DFT results

1. hexagonal NbCuS2 in No. 186, face: (0 0 1): r2SCAN, with faces that a learned potential relaxed and DFT didn't E_f (5 nm NP, from slabs relaxed by MLIP, not DFT) -0.789 eV atom⁻¹
2. HfZrO4 in Pmmn, (100) surface, 3.5 Å film: HSE06@PBE surface ionization energy 7.15 eV
3. calcite-type iron(III) borate in No. 167, without spin polarization: LDA cell volume per atom 7.5 Å³ per atom; vs expt.: FeBO3 (R-3c): volume 8.95 Å³/atom (diffraction)
4. rhombohedral NiPdSi4 in No. 166: LAK (remark: doubtful: it includes the strain energy of another functional's geometry) ΔHf -0.02 eV atom⁻¹
5. MgH4TeO6 in P1: r2SCAN+rVV10 ΔHf -1.44 eV atom⁻¹
6. CaFe2Se4 in I422: r²SCAN cell volume per atom 24.5 Å³ per atom
7. rhombohedral ZnGeBr6 in No. 146, 2D slab, number of layers: 1: PET-MAD-S 1.6+D3(BJ) (machine-learned potential) cleavage energy 0.22 J/m2
8. TiLi2Al in Fm-3m: GGA-PBEsol wavenumber of the lowest-lying optical phonon at the Brillouin zone centre (negative if imaginary) 239.9 1/cm, electron-phonon mass enhancement parameter λ 0.411, electron mean free path at 300 K 3.418 nm
9. hcp elemental magnesium in No. 194, ε_biax = +4.5% in the (10-10) plane: GGA-PBE (remark: doubtful) E_strained − E_unstrained 12.40 meV/atom
10. Tl2ScInCl6 in Fm-3m: r2SCAN, averaged at 300 K ⟨mh*⟩ 0.686 m_e
11. SnICl in P4/nmm: r2SCAN+rVV10 ρ 5.33 g cm⁻³, decomposition energy (negative if stable) 53 meV/atom, crystal binding energy relative to isolated atoms 2.91 eV atom⁻¹
12. tetragonal IrRh2Ta in No. 139: r²SCAN ΔHf -0.53 eV atom⁻¹